intermetallic Sc$_3$Pd$_2$CuAl$_3$ (space group No. 189) / r²SCAN / optical dielectric constant (real part, 633 nm) -3.0 / imaginary permittivity ε″ at 633 nm 25
zirconium tantalum silicide Zr$_2$Ta$_3$Si$_4$ (space group No. 14) / r²SCAN / cell parameter a 6.856 Å / b 6.850 Å / unit-cell parameter c 6.699 Å
2H-InCuO$_2$, (10-10) facet, terminated by CuO$_2$ over 2 In / r²SCAN / surface energy γ 0.8 J/m2
intermetallic Ni$_2$IrCu (space group No. 65) / r2SCAN + spin-orbit coupling / Ni orbital moment for magnetization along the b axis 0.044 μB / Cu orbital moment for magnetization along the b axis 0.000 μB / m$_{orb}$(Ni) for M ∥ a 0.032 μB / m$_{orb}$(Cu) for M ∥ a 0.003 μB
FeLa$_6$Ge$_2$S$_{14}$ (space group No. 143) / HSE06 / calculated direct band gap 2.60 eV
barium lanthanum neptunium oxide Ba$_2$LaNpO$_6$ (space group No. 14) / r²SCAN / hull distance 0.0 meV atom⁻¹ / atomization energy per atom 6.33 eV atom⁻¹ / calculated density 7.09 g/cm3 / spin-orbit-corrected formation energy per atom -3.407 eV atom⁻¹
Hg$_3$Mg$_3$S$_4$Se$_2$ (space group No. 99) / r²SCAN / calculated E$_g$ 0.0 eV
HgNa$_2$SiTe$_4$ (space group No. 121) / r²SCAN / net magnetic moment μ 0.0 μB/atom
scandium tantalum carbide ScTa$_5$C$_6$ (space group No. 12) / r²SCAN / hyperbolic bandwidth 0.00 eV / mean ε2 over 800–2500 nm (interband only, no Drude term) 28
SnTeO$_4$ (space group No. 30) / r²SCAN / ΔH$_f$ -1.4 eV atom⁻¹
MnNi9Al2 (space group P4/mmm) / r²SCAN / imaginary part of the interband dielectric function at 0.5 eV 62 / imaginary part of the interband dielectric function at 0.75 eV 55 / imaginary part of the interband dielectric function at 1 eV 44 / imaginary part of the interband dielectric function at 1.25 eV 33 / imaginary part of the interband dielectric function at 1.5 eV 33 / imaginary part of the interband dielectric function at 2 eV 28
HfZrO4 (space group Pc), Al on Zr's site next to La on Hf's site, an ordered alloy / HSE06 (remark: the host may rearrange around Al_Zr–La_Hf(+2); shallow levels aren't counted) / highest stable charge state q$_{max}$ 2 e
C$_{17}$H$_{18}$N$_4$S (space group No. 2) / HSE06 / calculated E$_g$ 3.2 eV
BaAsSe$_3$ (space group No. 14), $\mathrm{P_{Se}}$ center, at (0.36, 0.5, 0.27) on a 4e lattice site / r2SCAN+rVV10 with HSE06 band edges / zero-phonon energy for electron capture at a centre of charge 0 1.18 eV / Franck-Condon shift d$_{FC}$ for capture of an electron by a center of charge 0 0.36 eV / mean phonon energy of the q → q − 1 electron-capture transition with q = 0 31 meV / lower bound to the Huang-Rhys S factor for electron capture at a centre in charge state 0 11.6 / classical electron capture barrier ΔE$_b$ (initial charge 0) 0.47 eV / luminescence band maximum for radiative capture of an electron by the defect with charge 0 0.82 eV
SrZnO2 (space group Pnma), at 8 GPa / HSE06 / volume 13 Å³ per atom [experiment: SrZnO2 (Pnma) at ambient pressure: volume 13.90 Å³/atom (diffraction)]
NaSrLaZn3O6 (space group P212121) / HSE06 / calculated E$_g$ 3.7 eV
LaYAu2Si2 (space group P-3m1) / HSE06 / calculated E$_g$ 0.0 eV
PdNb$_8$Ge$_2$Sb$_4$ (space group No. 121) / r²SCAN / volume-normalised absorption cross-section of a small spherical particle in water over 400–700 nm 13 μm²/μm³ / volume-normalised absorption cross-section of a small spherical particle in water over 700–1350 nm 4.3 μm²/μm³
Ca4Mg4Fe3H22 (space group P-43m) / r²SCAN (remark: signs depend on the cell's orientation) / piezoelectric strain tensor component d$_{14}$ 3.8 pC/N
film of Hf on AlGaAs$_2$(110) / r2SCAN with HSE06 band edges (remark: this method failed a lab check: a barrier's change between two contacts on one III–V crystal; this method failed a lab check: a barrier's change between two nitrides or other such compounds on Si or Ge) / Schottky barrier to the conduction band 0.687 eV / Schottky barrier to the valence band 1.05 eV
Ba$_4$Ge$_3$S$_9$Cl$_2$ (space group No. 173) / LAK / ΔH$_f$ -1.6 eV atom⁻¹
AgCl (space group P63/mmc) / r²SCAN / electronic dielectric constant 3.73 / lowest optical phonon frequency ω$_{opt}$(Γ) 32 cm⁻¹ / max. Gamma-point phonon frequency (incl. LO/TO splitting) 195 cm⁻¹ / mean polar phonon frequency 93 cm⁻¹ [experiment: AgCl (Fm-3m): electronic permittivity 4]
AlN(10-10) with a cubic NbN(100) overlayer / r2SCAN+rVV10 (remark: this method failed a lab check: work of separation) / work of separation 1.75 J/m2
intermetallic Y$_4$Pd$_3$Ga$_{16}$ (space group No. 123) / r²SCAN / worst-axis resistivity scaling figure of merit ρ$_0$ × λ 51.4 ×10⁻¹⁶ Ω m²
Tl2SrMgF6 (space group C2/m) / r²SCAN / electron band mass 0.49 m₀
intermetallic Al$_4$CoNi (space group No. 10) / WC / density of states N(E) averaged over approximately E$_F$ ± 0.4 eV 0.290 states/eV per atom
CaCoC2 (space group Cc) / r²SCAN / ΔH$_f$ -0.1 eV atom⁻¹
magnesium platinum indium germanide Mg$_4$Pt$_2$InGe (space group No. 187) / r²SCAN / density of states at the Fermi level with spin-orbit coupling 0.16 per eV per atom
Ti3CoPt (space group P21/m) / r²SCAN / main component V$_{zz}$ of the EFG tensor at Co 3.36 ×10²¹ V/m² / EFG asymmetry parameter η at the Co site 0.67 / absolute value of the nuclear quadrupole coupling constant of cobalt 34.1 MHz / max. NQR freq. (Co) 6.96 MHz
zinc nickel chromium sulfide ZnNiCr$_4$S$_8$ (space group No. 216) / r²SCAN / hull distance 3 meV atom⁻¹ / atomization energy per atom 4.11 eV atom⁻¹ / calculated density 3.99 g/cm3
cesium potassium silver fluoride Cs$_2$KAg$_2$F$_7$ (space group No. 139) / r²SCAN / ΔH$_f$ -2.2 eV atom⁻¹
Si$_{0.55}$Al$_{0.45}$O$_{1.78}$ glass / r2SCAN+rVV10 (remark: a learned potential made the glass) / Cahill-Pohl minimum thermal conductivity at 300 K 1.2 W/m·K / high-T Cahill-Watson-Pohl minimum thermal conductivity 1.4 W/m·K / P-wave velocity V$_P$ 6.43 km s⁻¹ / shear sound velocity 3.68 km s⁻¹